DFT results

| Crystal | Symmetry | measured | Theory | Remark | Result |
|---|---|---|---|---|---|
| Rb2CdSnSe4 | I-42m, no. 121 | - | HSE06 | - | calculated minimum direct band gap 2.70 eV; calculated Eg^SOC 2.56 eV; calculated Eg^dir (with SOC) 2.56 eV |
| zircon ErVO4 | - | - | PBE0 | 4f levels left out | calculated minimum direct band gap 5.35 eV |
| Sr5Sb3O | I4/mcm | - | HSE06 | - | calculated minimum direct band gap 0.32 eV |
| Bi2CuFeO6 | P21/c, no. 14 | - | r²SCANh | - | calculated minimum direct band gap 1.18 eV; density 9.09 g/cm^3; decomposition energy ΔEd (compound minus competing phases) 76 meV/atom |
| monoclinic SrAl2O4 | - | optical gap 6.5 eV (onset of fundamental absorption in VUV spectra), band gap 6.5 eV | HSE06 | - | calculated minimum direct band gap 6.04 eV; calculated Eg^SOC 5.95 eV |
| Rb3CuHg2F9 | C2/m, no. 12 | - | r²SCAN+U | - | calculated minimum direct band gap 2.08 eV; calculated Eg^SOC 1.66 eV |
| Zn3TeS2 | Cc, no. 9 | - | r²SCAN | - | calculated minimum direct band gap 2.05 eV; calculated Eg^SOC 1.95 eV |
| LiTaRuSi | F-43m | - | HSE06 | - | calculated minimum direct band gap 2.25 eV; calculated Eg^SOC 1.13 eV; calculated Eg^dir (with SOC) 2.05 eV |
| AlNbBr8 | Cmcm | - | r²SCAN+rVV10 | - | calculated minimum direct band gap 1.76 eV |
| V2CoIrGe2 | Pm | - | r²SCAN | - | calculated minimum direct band gap 0.63 eV; calculated Eg^SOC 0.58 eV |
| RbAsIF3 | P-1 | - | r²SCAN | - | calculated minimum direct band gap 3.81 eV; calculated Eg^SOC 3.69 eV |
| Na3Sn2ClF6 | R-3c, no. 167 | optical gap 3.88 eV (UV-vis-NIR diffuse reflectance edge) | HSE06 | - | calculated minimum direct band gap 4.47 eV; calculated Eg^SOC 4.21 eV; calculated Eg^dir (with SOC) 4.45 eV |